- laurite (ruthenium disulfide): vdW-DF-cx theoretical band gap 0.54 eV; vs lab value: band gap 1.3 eV (pyrite, indirect, approximate, optical absorption)
- cubic AgAl (#198): optB86b-vdW theoretical band gap 0.00 eV
- U2Zr3SnSb3 (P63/mcm): r²SCAN theoretical band gap 0.00 eV
- monoclinic Na2CrF4 (#14): r2SCAN+rVV10 theoretical band gap 1.90 eV
- hexagonal SmErCl6 (#174): HSE06 (remark: 4f levels left out) theoretical band gap 5.32 eV
- K2SrCl4 (I-42d): HSE06 theoretical band gap 6.56 eV
- chalcopyrite silver aluminum selenide: PBE0 theoretical band gap 2.67 eV; vs lab value: band gap 2.55 eV
- zinc-blende InP (F-43m), at 8 GPa: PBE theoretical band gap 1.02 eV; vs lab value: InP (F-43m) at ambient pressure: band gap 1.34 eV (298 K)
- tetragonal dichlorine monoxide (#141): rev-vdW-DF2 theoretical band gap 0.83 eV
- KNaAl2H8 (R-3m): HSE06 theoretical band gap 5.90 eV
- trigonal Al2BP3 (#156), -1.6% (0001) biaxial strain: LDA theoretical band gap 0.60 eV
- rock-salt magnesium sulfide (#225): GW (G₀W₀@LDA) theoretical band gap 4.36 eV
- Sn2TeI2 (R-3m): r2SCAN+rVV10 theoretical band gap 1.02 eV
- trigonal BaSi2B2O8 (#147): HSE06 theoretical band gap 7.13 eV
- hexagonal ScAl3O3N2 (#186): GW (G₀W₀@r2SCAN) theoretical band gap 6.32 eV
- gallium arsenide, -1.5% (111) biaxial strain: GW (G₀W₀@PBE) theoretical band gap 1.33 eV; vs lab value: unstrained GaAs (sphalerite, F-43m): band gap 1.42 eV (298 K)